First-principles data

B3LYP gives YGa2 in P6/mmm a formation energy of -0.7 eV per atom. Experimentally, it has a formation enthalpy of -204 kJ/mol (by direct synthesis calorimetry).
DFT (r2SCAN) gives Rh₃SnB in I4/mcm a ρλ product along the least favorable axis of 51.9 ×10⁻¹⁶ Ω m².
PBEsol on HSE06 bands + SOC predicts that α-Zr₂N₂S (uniaxially strained by -0.8% along [0001]) has an electron mobility averaged over all directions at 300 K of 200.7 cm2/V·s, an electron mobility along the stress direction at 300 K of 124.1 cm2/V·s, a μn (⊥ stress, avg., 300 K) of 239.0 cm2/V·s, a direction-averaged hole drift mobility at 300 K of 199.9 cm2/V·s, a hole mobility along the stress direction at 300 K of 227.3 cm2/V·s and a mean hole mobility transverse to the applied stress at 300 K of 186.2 cm2/V·s.
the study of a defect (r2SCAN, against HSE06's band edges, with one trapped carrier's self-interaction removed) gives the Liᵢ defect in wolframite-type gallium tantalate in P2/c a defect formation energy (DFE) with EF at the center of the band gap, under defect-favoring growth conditions of -0.09 eV and a formation energy of the interstitial with the Fermi level at midgap, referenced to the pure element of -2.24 eV.
HSE06 + SOC predicts that tetragonal thallium indium diselenide has an undoped thermopower S at 600 K with relaxation time inversely proportional to the DOS of -149 μV K⁻¹ and an undoped thermopower S at 900 K with relaxation time inversely proportional to the DOS of -105 μV K⁻¹.
DFT (PBEsol) predicts that Ta₂AlC in R3m has an elastic-constant Debye temperature TD of 455.4 K. In the lab, Ta2AlC (211 MAX phase, P63/mmc) shows a Debye temperature of 326 K (calorimetric).
r2SCAN+U+rVV10 predicts that AgW₂O₂Br₆ in Cm has a nearest-neighbour W–O distance of 1.89 Å, a nearest-neighbour W–Br distance of 2.48 Å and a nearest-neighbour Ag–Br distance of 2.70 Å.
DFT (r2SCAN) gives the (As_Si–Ti_Si) defect complex in 4H-silicon carbide a (0/+) level relative to the valence band maximum of 2.20 eV.
r2SCAN+rVV10 predicts that Cu2BeSnTe4 in I-4 has a root-mean-square displacement of Cu along one axis at 0 K of 0.051 Å, a root-mean-square displacement of Be along one axis at 0 K of 0.072 Å, a root-mean-square displacement of Sn along one axis at 0 K of 0.039 Å and a root-mean-square displacement of Te along one axis at 0 K of 0.039 Å.
hybrid DFT (HSE06) predicts that RbNiUS₃ in Cmcm has a calculated smallest direct band-gap energy Eg,dir of 1.82 eV.
DFT (r2SCAN) predicts that KMg2Cd2As3 in R-3m has a lattice parameter a of 4.448 Å, a unit-cell parameter c of 35.94 Å, a density of 4.347 g/cm3 and an average nearest-neighbour interatomic distance of 2.733 Å.
hybrid DFT (HSE06) predicts that Au₃Sb₂F₁₈ in P2₁/c has a high-frequency relative permittivity of 2.61, a refractive index of 1.62, a birefringence of 0.163, an electronic zero-frequency reflectivity R(0) of 0.055 and an electronic polarizability volume of 26.7 Å³ per formula unit.
PET-MAD-S 1.6 (machine-learned potential) predicts that Cd₂SSe in P4̄m2 has a formation energy of -0.8 eV per atom.
DFT (r2SCAN) predicts that Mg2HfNbN4 in P2/m has a hyperbolic spectral bandwidth Δ(ħω) of 0.49 eV and a mean imaginary dielectric constant ε₂ due to interband transitions at wavelengths of 800 to 2500 nm of 0.70.
DD-RSH-CAM gives the Te_Br defect in H₄MnO₂Br₂ in C2/m (1/8 substitution) (remark: not the ground state; doubtful) a calculated maximum gap around the Fermi energy of 2.698 eV, a calculated occupied-unoccupied gap of 2.217 eV, a total spin moment ms of the cell of 19 μB and a maximum local spin moment of 4.685 μB.
DFT (r2SCAN) gives Mn₂Ge in P6₃/mmc (remark: without LO-TO splitting) a highest phonon wavenumber at q = 0 (without LO–TO splitting) of 270 cm⁻¹.
DFT (r2SCAN) gives the neutral Vac_Se defect in Zn₄TeSe₂S in I4̄2m (at the Se-rich extreme) an E_f (unrelaxed) of 4.59 eV and a change in total magnetic moment of 0.0 μB.
DFT (r2SCAN) gives ZnGa₈Al₂ in C2/m a principal component of the electric field gradient at the zinc site of 1.33 ×10²¹ V/m², an EFG asymmetry (Zn) of 0.99, an absolute value of the nuclear quadrupole coupling constant of zinc of 3.91 MHz, a position of the highest-frequency peak in the zinc NQR spectrum of 1.04 MHz, a principal component of the electric field gradient at the aluminum site of -0.48 ×10²¹ V/m² and an EFG asymmetry (Al) of 0.67.
DFT (r2SCAN) gives Fe₂VTe₄ in C2/m a ρλ product along the least favorable axis of 334 ×10⁻¹⁶ Ω m².
r2SCAN with HSE06 band edges predicts that F on O's site in Bi2(SeO3)3 in P21/c (site 4e at 0.06 0.05 0.43) has a number of unpaired electrons (q = +1) of 0.00, a number of unpaired electrons (q = 0) of 1 and a number of unpaired electrons (q = -1) of 0.00.
DFT (r2SCAN) predicts that a film of Nb₄N₅ on Cd₂SeTe(001) has an interfacial energy per unit area (γ_int) of 1.21 J/m².
r2SCAN with HSE06 band edges gives the Hᵢ defect in silica in I4̄2d (growth conditions giving the lowest defect formation energy) a defect formation energy at the valence band maximum (q = +1) of -1.82 eV, a defect formation energy at the valence band maximum (q = 0) of 3.05 eV and a defect formation energy at the valence band maximum (q = -1) of 8.14 eV.
DFT (r2SCAN) predicts that TiW₇ (102) in P4/mmm has a surface energy γ of 3.7 J/m².
r2SCAN+rVV10 gives C₃H₁₀ClN₃S in P1̄ a Pugh's ratio B/G of 2.25, a speed of longitudinal sound waves of 4.46 km s⁻¹, a transverse acoustic velocity of 2.36 km s⁻¹, a vm of 2.63 km s⁻¹, a Debye temperature (ΘD) of 368 K and a κph,min of 1.1 W/m-K.
DFT (r2SCAN) predicts that YMnGa₆ in P4/mmm has a mean Bader charge on yttrium atoms of 1.63 e, a mean Bader charge on manganese atoms of 0.30 e and a mean Bader charge on gallium atoms of -0.32 e.
DFT (r2SCAN) gives BaIn in Cmcm a Ba-5d N(EF) per eV per Ba atom of 0.27, an In-5s N(EF) per eV per In atom of 0.034 and an In-5p N(EF) per eV per In atom of 0.20.
r2SCANh predicts that Ga₈P₇Sb in I4̄2m has a calculated bandgap energy of 2.0 eV.
DFT (PBEsol) predicts that La₆Sc₃PdIr₁₁Sb₉ in C222 has a DOS near EF (about ±0.4 eV) of 0.639 states/eV per atom.
DFT (r2SCAN) predicts that NaCrVSe₄ in Pm has an energy above hull (E_hull) of 32 meV/atom, a cohesive energy of 3.73 eV per atom and a density of 4.56 g/cm3.
r2SCAN+D4 gives the neutral Vac_K defect in RbKAuSb in P2₁/m (cell size N_atoms = 32) (remark: doubtful: the result may have an error that comes from the set-up or the analysis) a maximum local spin moment of 0.091 μB.
hybrid DFT (HSE06) predicts that SrPbCu₂As₂ in P3̄m1 (remark: doubtful: it includes the strain energy of another functional's geometry) has a formation energy of -0.5 eV per atom.
DFT (r2SCAN) predicts that Ba5Y8Zn4O21 in I4/m (at 600 K) has a cutoff frequency for 50% of the phonon heat transport of 49 cm⁻¹ and a cutoff frequency for 90% of the phonon heat transport of 204 cm⁻¹.